## K2NaPbF8 (P2/m)
r²SCAN shifted to the HSE06 gap results
RI at 589 nm (almost normal to the bc plane): 1.43
refractive index for 589 nm light polarised parallel to the b-axis: 1.46
index of refraction at 589 nm for light polarized 3° from the c-axis: 1.58

## BaBi$_3$ (C2/m, No. 12)
r²SCAN+rVV10 results
elastic stiffness C44: 13.1 GPa
elastic stiffness C55: 20.5 GPa
elastic stiffness C66: 22.3 GPa
elastic stiffness C15: 3.8 GPa
elastic stiffness C25: -2.5 GPa
elastic stiffness C35: 1.3 GPa

## antiperovskite Ba$_3$SnO
r²SCAN results
softest optical mode frequency at q = 0 (negative if unstable): 44.60 cm⁻¹

## KInW$_2$O$_8$ (P$\bar{3}$m1, No. 164), neutral potassium self-interstitial, 36-atom supercell
v2-sregTM results
remark: doubtful: the moment doesn't fit the electron count, so bands are partly filled on this k-mesh
total spin magnetic moment of the cell: 0.864 μB
largest local magnetic moment (spin contribution): 0.079 μB

## Y4SeTe5 (C2/m), on the lattice of Y4STe5
GGA-PBEsol results
N(E) within ~0.2 eV of E$_F$: 0.190 states/eV per atom
polycrystalline shear modulus in the Voigt-Reuss-Hill approximation: 20.76 GPa
Young's modulus (Voigt–Reuss–Hill average): 52.89 GPa
VRH Poisson's ratio: 0.274
longitudinal wave velocity of the polycrystalline aggregate: 3.410 km s⁻¹
aggregate shear-wave velocity V$_S$: 1.904 km s⁻¹

## cubic AlAs (110) grown on tetragonal GeO$_2$ (110)
r²SCAN+rVV10 with HSE06 band edges results
E$_v$(AlAs) - E$_v$(GeO$_2$): 1.98 eV
E$_c$(AlAs) - E$_c$(GeO$_2$): 0.21 eV

## Nb2Se3 (P21/m)
r²SCAN+rVV10 results
magnetisation μ$_{0M}$: 0.011 T
spin polarisation at the Fermi level: -20 %

## Sr$_2$ZnN$_2$ (I4/mmm, No. 139)
r²SCAN with spin–orbit coupling results
remark: The undoped crystal's own electrons and holes change the coefficient by 10 μV/K or more up to 10¹⁸ per cm³ at 900 K, and the second set's often at heavier doping and lower temperature too. Those values hang on the gap, and on giving electrons and holes the same relaxation time. r2SCAN usually makes a gap too narrow. HSE06 gives these bands a gap of 1.64 eV
σ$_a$/τ (undoped, 600 K): 0.00015 ×10¹⁸ per Ω m s
σ$_a$/τ (undoped, 900 K): 0.012 ×10¹⁸ per Ω m s
undoped conductivity σ along lattice vector c divided by scattering time τ at 600 K: 0.00021 ×10¹⁸ per Ω m s
undoped conductivity σ along lattice vector c divided by scattering time τ at 900 K: 0.015 ×10¹⁸ per Ω m s

## a-Fe$_{73}$Ta$_{11}$B$_{16}$ (at.%)
r²SCAN results
remark: a learned potential made the glass
mass density: 9.03 g/cm³

## K$_2$Ag$_4$S$_3$ (C2/m, No. 12)
r²SCAN+rVV10 results
ρ: 5.01 g/cm³
energy above the convex hull of competing phases: -16 meV atom⁻¹
crystal binding energy relative to isolated atoms: 3.24 eV/atom

## Ba$_4$AgIn (P4/mmm, No. 123)
r²SCAN results
CIELAB lightness L*: 74
a* coordinate in CIELAB color space: 1
CIELAB b*: 11
C*: 11

## CsFeS$_2$ (Immm, No. 71)
HSE results
clamped-ion dielectric permittivity ε(∞): 4.43
refractive index (RI): 2.10
double refraction: 0.497
normal-incidence reflectivity from ε$_∞$: 0.127
high-frequency polarizability α$_∞$: 14.4 Å³ per formula unit

## CaAgF$_5$ (P$\bar{1}$, No. 2)
r²SCAN results
conduction-band effective mass: 4.20 m_e

## CuPt-ordered InGaSb$_2$(11$\bar{2}$0) slab, thickness t = 4.5 Å
GGA-PBEsol results
surface ionization potential (IP): 4.85 eV

## LaZnAlGe$_2$ (P3m1, No. 156)
HSE results
calculated electronic band gap: 0.00 eV

## YScIr$_4$ (F$\bar{4}$3m, No. 216)
r²SCAN results
V$_{zz}$(Y): 0.00 ×10²¹ V/m²
V$_{zz}$(Sc): 0.00 ×10²¹ V/m²

## MgCdTe$_2$ (Pmc2$_1$, No. 26), vacant magnesium site
HSE results
remark: further charges may be stable
(2+/0) level relative to the valence band maximum: 0.48 eV
(2+/0) level's depth below the conduction band minimum: 1.93 eV
(0/2-) level relative to the valence band maximum: 0.90 eV
(0/2-) level's depth below the conduction band minimum: 1.51 eV

## ZnNbF$_6$ (C2/m, No. 12)
HSE results
calculated E$_g$^dir: 2.36 eV

## monoclinic MgMoO$_4$ (110) covered by tetragonal ZnGeAs$_2$ (110)
r²SCAN+rVV10 results
interfacial work of separation: 0.281 J m-2
shortest nearest-neighbour distance across the interface: 2.02 Å
dipole-induced potential shift at the interface: 0.423 eV

## Sn$_4$SbP$_2$ (R$\bar{3}$m, No. 166)
r²SCAN+rVV10 results
bulk modulus B: 56 GPa

## ZrS$_2$I$_2$, two-dimensional crystal
r²SCAN+D3(BJ) results
ionization potential (IP): 6.37 eV

## Y5ZnGa2 (I4/mcm)
r²SCAN results
plasma energy: 1.81 eV
Fermi velocity v$_F$ (rms): 2.11 ×10⁵ m/s
bulk resistivity × electron mean free path: 34.7 ×10⁻¹⁶ Ω m²
min. plasma freq.: 1.25 eV
maximum plasma frequency: 2.03 eV
ρλ product along the best axis: 28.5 ×10⁻¹⁶ Ω m²

## MgCd$_4$Se$_2$Te$_3$ (R3m, No. 160)
B3PW91 results
calculated electronic band gap: 1.56 eV

## non-crystalline Hf$_{0.4}$Si$_{0.34}$Al$_{0.26}$O$_{0.75}$N$_{0.75}$
r²SCAN+rVV10 results
remark: a learned potential made the glass
high-frequency dielectric constant: 4.46
static dielectric constant κ: 14.9

## YCuS$_2$(11$\bar{2}$0) slab (P3m1, No. 156), thickness t = 3.9 Å
HSE results
surface electron affinity: 2.57 eV

## Sc$_3$IrAl$_3$Ge$_2$ (P$\bar{6}$2m, No. 189)
r²SCAN results
modulus of elasticity in shear: 84.6 GPa
elastic modulus (E): 204 GPa
transverse contraction ratio: 0.21
ρ: 5.86 g/cm³
bulk modulus B: 115 GPa
universal anisotropy index A^U: 0.15

## NbOI$_2$ (C2, No. 5)
r²SCAN+rVV10 results
atomic volume: 27.1 A^3/atom

## Zr$_3$S$_2$Se$_4$ (R3, No. 146)
DFT-LDA results
calculated electronic band gap: 0.41 eV

## KMnP (P4/nmm, No. 129)
r²SCAN and HSE06 results
ν of the strongest IR band: 269 cm⁻¹
intensity of the strongest IR band: 546 km/mol
sum of IR intensities: 691 km/mol
wavenumber of the highest-lying longitudinal polar phonon: 319 cm⁻¹

## Pd$_5$AuIn$_6$ (Cmmm, No. 65)
r²SCAN results
density of states at the Fermi level with spin-orbit coupling: 0.31 per eV per atom

## Rb$_2$MnSiS$_4$ (Fddd, No. 70)
r²SCAN+rVV10 results
a-axis hole effective mass: 5.3 m_e
hole mass along the b-axis: 7.8 m_e

## CsI$_3$ (Pnma, No. 62)
r²SCAN+rVV10 results
remark: without LO-TO splitting
highest Γ-point phonon frequency: 151 cm⁻¹
measured: highest zone-centre phonon = 149 cm⁻¹ (far-IR spectroscopy)